In experiments on CuGaSe2 (I-42d), the band gap is 1.68 eV (chalcopyrite, 300 K). We ran HSE06+D3 on chalcopyrite copper gallium selenide in I-42d and found that its computed E_gap is 1.55 eV.
When ScGa2Al in P4/mmm is calculated with r2SCAN, the reflectivity at 450 nm is 70 %, the reflectivity at 550 nm is 69 %, the reflectivity at 633 nm is 63 % and the reflectivity at 650 nm is 63 %.
When Ru2WAl in P4/mmm is calculated with r2SCAN, the n(Ru 4d) per atom summed over filled states is 7.4, the DOS-weighted average of E − EF over occupied Ru 4d states is -3.22 eV, the n(W 5d) per atom summed over filled states is 4.7, the DOS-weighted average of E − EF over occupied W 5d states is -3.50 eV, the n(Al 3p) per atom summed over filled states is 2.1 and the DOS-weighted average of E − EF over occupied Al 3p states is -4.26 eV.
We ran r2SCAN+rVV10 with HSE06 band edges on Te vacancy in Hg2ZnTe3 in Cc (site 4a at 0.14 0.08 0.38, in the growth that favours it most) and found that its defect formation energy ΔHD,q (q = +2, EF = EV) is 0.89 eV, its defect formation energy ΔHD,q (q = 0, EF = EV) is 1.46 eV, its defect formation energy ΔHD,q (q = -1, EF = EV) is 2.31 eV, its defect formation energy ΔHD,q (q = -2, EF = EV) is 2.72 eV and its defect formation energy ΔHD,q (q = -3, EF = EV) is 4.12 eV.
In the lab, CsYZnSe3 (Cmcm) shows a volume of 29.82 Å³/atom (153 K, diffraction). We ran r2SCAN+rVV10 on CsYZnSe3 in Cmcm and found that its cell volume per atom is 29.6 Å^3/atom.
We ran r2SCAN+rVV10 on C28H40NiO2P2 in P-1 and found that its n(P 3p) per atom summed over filled states is 2.7, its centre of gravity of the occupied P 3p states with respect to the top of the valence band is -4.15 eV, its n(O 2p) per atom summed over filled states is 4.7 and its centre of gravity of the occupied O 2p states with respect to the top of the valence band is -4.50 eV.
When silicon aluminum oxynitride glass (Si0.91Al0.09O1.374N0.387) is calculated with r2SCAN (remark: a learned potential made the glass), the total dielectric constant (electronic + ionic) is 5.00.
When Th3Pd4 in R-3 is calculated with r2SCAN, the elastic stiffness constant C11 is 128 GPa, the elastic stiffness constant C12 is 94.2 GPa, the elastic stiffness constant C13 is 102 GPa, the elastic stiffness constant C33 is 142 GPa, the elastic stiffness constant C44 is 25.1 GPa and the elastic stiffness constant C14 is 2.3 GPa.
When La2MgCu3 in P-3m1 is calculated with r2SCAN, the energy width ΔE of the hyperbolic window is 0.00 eV and the average interband dielectric loss factor ε″ over the 800–2500 nm band is 40.
When Cd2Zn5Te7 in R3m ((0001) in-plane biaxial strain of -0.5%) is calculated with PBEsol, the cell volume per atom is 29.5 Å^3/atom.
We ran HSE06 on K2HfTiO5 in Cmc21 and found that its computed E_gap is 5.39 eV.
We ran r2SCAN on Mo2Rh3Zn in P4/mmm and found that its electronic density of states at the Fermi level N(EF) is 0.55 per eV per atom.
Experimentally, CuAsS (Pnma) has a formation enthalpy of -64.3 kJ/mol (at 298 K, by electromotive force measurements). We ran HSE06 on lautite (CuAsS) and found that its E_f is -0.27 eV atom⁻¹.
When BeCdSn2SbAs3 in Cm is calculated with SevenNet-0 (machine-learned potential), the lowest zone-centre optic mode frequency (negative when imaginary) is 45.32 cm-1.
We ran r2SCAN on Sr5Ru4O15 in P-3c1 and found that its antiferromagnetic transition temperature is 242 K, its T_ord (mean field) is 379 K, its paramagnetic Curie–Weiss temperature is -399 K and its maximum magnon propagation speed is 32 km/s.
We ran PBEsol on Sc6MnAs2 in P-62m and found that its electronic DOS in a window of about ±0.2 eV centered on the Fermi energy is 0.742 states/eV per atom.
When Ca4Mg3H14 in P-62m is calculated with r2SCAN, the n (E ⊥ c) is 2.026 and the refractive index for polarisation parallel to the c-axis is 1.963.
We ran r2SCAN on a (110)-oriented Ta2SbO6F surface in Imma (remark: perhaps lowered by a distortion) and found that its surface energy γ is 0.35 J/m2.
When Ca5Pd6In in Immm is calculated with r2SCAN, the electronic density of states at the Fermi level N(EF) is 0.36 per eV per atom.
We ran r2SCAN on a statistically disordered mixed crystal of SrSixGe1−xO3 (x = 0.125) in C2/c and found that its energy of mixing is 1.3 meV atom⁻¹, its interaction parameter Ω is 0.061 eV per shared site, its volumetric mass density is 4.25 g/cm^3 and its departure of the cell volume from Vegard's law (positive if larger) is 0.0 %.
We ran r2SCAN on ordered Hf0.5Ti0.5SiO4 in I-4m2 and found that its band-gap shift per unit pressure is 23.2 meV/GPa, its computed band-gap deformation potential dE_g/d ln V is -5.44 eV, its computed aV (lowest direct gap) is -5.90 eV and its bulk modulus of elasticity is 234 GPa.
We ran r2SCAN on La3Cu3Si in C2/m and found that its electronic density of states at the Fermi level N(EF) is 0.66 per eV per atom.
When ordered Zn0.5Cd0.5N6 in P1 is calculated with HSE06, the computed E_gap is 4.29 eV.
We ran r2SCAN on Ba4La3F17 in P1 and found that its n(F 2p) per atom summed over filled states is 5.6 and its centre of gravity of the occupied F 2p states with respect to the top of the valence band is -1.77 eV.